Q: What does HSE give for Ca2LaTaN4 (Pmn21)?
A: The calculated Eg (direct) is 3.20 eV, the calculated energy gap including spin-orbit interaction is 3.19 eV and the calculated direct band gap with SOC is 3.19 eV.

Task: estimate the r²SCAN result for elpasolite Cs2NaLuF6.
Answer: calculated Eg (direct) 7.03 eV

Task: estimate the HSE result for monoclinic Cs3Er2NpS6 (C2/m) (remark: 4f levels left out).
Answer: calculated Eg (direct) 1.82 eV

Task: estimate the HSE result for monoclinic LaTiNbO6 (C2).
Answer: calculated Eg (direct) 5.07 eV and calculated energy gap including spin-orbit interaction 4.92 eV

Task: estimate the HSE result for K2Ag2SiS4 (Fddd).
Answer: calculated Eg (direct) 3.32 eV and calculated energy gap including spin-orbit interaction 3.31 eV

Q: What does HSE give for monoclinic aluminum monosulfide (P2/m)?
A: The calculated Eg (direct) is 2.85 eV.

Q: What does HSE give for rhombohedral KIBrF (R3m)?
A: The calculated Eg (direct) is 2.69 eV, the calculated energy gap including spin-orbit interaction is 2.35 eV and the calculated direct band gap with SOC is 2.40 eV.

Task: estimate the HSE result for cubic SiAs4Se8 (F-43m).
Answer: calculated Eg (direct) 1.75 eV and calculated energy gap including spin-orbit interaction 0.99 eV

Q: What does GW (G₀W₀@r²SCAN) give for orthorhombic zinc monoarsenide?
A: The calculated Eg (direct) is 1.33 eV, the quasiparticle residue at the top of the valence band is 0.77, the Z factor at the conduction band edge is 0.78, the calculated energy gap including spin-orbit interaction is 0.88 eV and the calculated direct band gap with SOC is 1.32 eV.
In experiments on ZnAs (Pbca), the band gap is 0.9 eV (diffuse reflectance).

Task: estimate the HSE result for tetragonal (NH4)2CuCl4·2H2O (P42/mnm).
Answer: calculated Eg (direct) 3.43 eV

Task: estimate the HSE result for monoclinic NaMoSbO5 (P21/c).
Answer: calculated Eg (direct) 4.50 eV, calculated energy gap including spin-orbit interaction 4.36 eV and calculated direct band gap with SOC 4.49 eV

Q: What does GW (G₀W₀@r²SCAN) give for X2-yttrium monosilicate?
A: The calculated Eg (direct) is 7.32 eV, the quasiparticle residue at the top of the valence band is 0.78, the Z factor at the conduction band edge is 0.86, the calculated energy gap including spin-orbit interaction is 7.31 eV and the calculated direct band gap with SOC is 7.32 eV.
Measurements on Y2SiO5 (C2/c) find an optical gap of 6.69 eV (8 K).

Q: What does r²SCAN give for Sn2Nb2O7 (C2/m)?
A: The calculated Eg (direct) is 2.13 eV and the calculated energy gap including spin-orbit interaction is 1.91 eV.
Experimentally, Sn2Nb2O7 (pyrochlore, Fd-3m) has a band gap of 2.4 eV.

Task: estimate the HSE result for orthorhombic BaYNiO4 (Pnma).
Answer: calculated Eg (direct) 2.03 eV and calculated density 6.41 g cm⁻³

Task: estimate the r²SCAN+U result for monoclinic CaFeF5 (P21/c).
Answer: calculated Eg (direct) 3.77 eV

Task: estimate the r²SCAN+rVV10 result for trigonal NiV2Se4 (P-3m1).
Answer: calculated Eg (direct) 0.36 eV

Task: estimate the HSE result for rhombohedral BaPb4Cl10 (R-3m).
Answer: calculated Eg (direct) 4.79 eV, calculated energy gap including spin-orbit interaction 3.70 eV and calculated direct band gap with SOC 3.75 eV

Q: What does HSE give for trigonal Rb3Lu(AsO4)2 (P-3m1)?
A: The calculated Eg (direct) is 5.82 eV and the calculated energy gap including spin-orbit interaction is 5.62 eV.

Q: What does HSE give for trigonal Sr5Nb4O15 (P-3c1)?
A: The calculated Eg (direct) is 4.42 eV.
Experiment gives Sr5Nb4O15 (P-3c1) an optical gap of 4.04 eV (at an unstated temperature, from the onset of diffuse reflectance, on a powder).

Q: What does HSE give for trigonal K3Ac(BO3)2 (P-3m1)?
A: The calculated Eg (direct) is 4.38 eV, the calculated energy gap including spin-orbit interaction is 4.39 eV and the calculated direct band gap with SOC is 4.39 eV.

Task: estimate the r²SCAN result for trigonal barium calcium niobate (P-3m1).
Answer: calculated Eg (direct) 3.44 eV

Q: What does r²SCANh give for hexagonal ZnMoN2 (P63mc)?
A: The calculated Eg (direct) is 2.04 eV, the calculated energy gap including spin-orbit interaction is 0.54 eV, the calculated density is 7.55 g cm⁻³ and the formation energy with respect to competing phases is 6 meV atom⁻¹.

Q: What does HSEsol give for rhombohedral germanium monotelluride?
A: The calculated Eg (direct) is 0.89 eV and the calculated density is 6.27 g cm⁻³.
As measured, it has a density of 6.14 g/cm³.

Task: estimate the HSE result for monoclinic KTeOF3 (P21).
Answer: calculated Eg (direct) 6.01 eV, calculated energy gap including spin-orbit interaction 5.88 eV and calculated direct band gap with SOC 5.96 eV